Computed values

BaPb2S3 (space group P-3m1) | G0W0@r2SCAN (with r2SCAN's spin-orbit coupling added) | calculated G0W0+SOC direct band gap 1.59 eV | calculated energy of the minimum direct gap above E$_g$ in G₀W₀ with SO coupling 0.00 eV
GaZn$_2$CuS$_4$ (space group I$\bar{4}$2m), temperature: 300 | Boltzmann equation in r2SCAN | average lattice thermal conductivity at room temperature (r2SCAN) 16.2 W/m·K | lowest principal lattice thermal conductivity at room temperature from the phonon Boltzmann equation with r2SCAN force constants 15.87 W/m·K | max-to-min anisotropy ratio of the phonon thermal conductivity at room temperature from r²SCAN BTE calculations 1.06 | mean phonon Γ/ω at room temperature (r2SCAN BTE) 2.3 % | relative coherence contribution to the lattice thermal conductivity at room temperature (BTE, r2SCAN) 1 %
CdK$_4$P$_2$ (space group R$\bar{3}$m) | DFT-PBE | theoretical density 2.13 g/cc | energy above the convex hull of competing phases -81 meV/atom | cohesion energy 1.97 eV/atom
Al$_3$Pt$_2$ (space group P$\bar{3}$m1) | DFT (r2SCAN) | ρ$_{ph}$(300 K) in the ab plane 5.112 μΩ cm | phonon-induced electrical resistivity in the c direction at room temperature 9.364 μΩ cm | e-ph coupling constant 0.172 | average distance an electron travels between collisions at room temperature 30.50 nm
SnPtO$_2$ (space group R$\bar{3}$m), on the lattice of PtCoO2 | DFT-PBEsol (remark: doubtful) | average v$_F$ 5.364 10⁵ m/s
Na2Ca2N (space group P-3m1) | DFT (r2SCAN) | theoretical density 1.62 g/cc | energy above the convex hull of competing phases 11 meV/atom | cohesion energy 2.75 eV/atom | D(E$_F$) 0.34 per eV per atom
alpha-GeTe (space group R3m) | DFT-PBE | calculated bandgap 0.5 eV [lab value: band gap = 0.6 eV (distorted rock salt)]
Rh$_2$CaB$_2$ (space group Fddd) | DFT (r2SCAN) | enthalpy of formation -0.7 eV/atom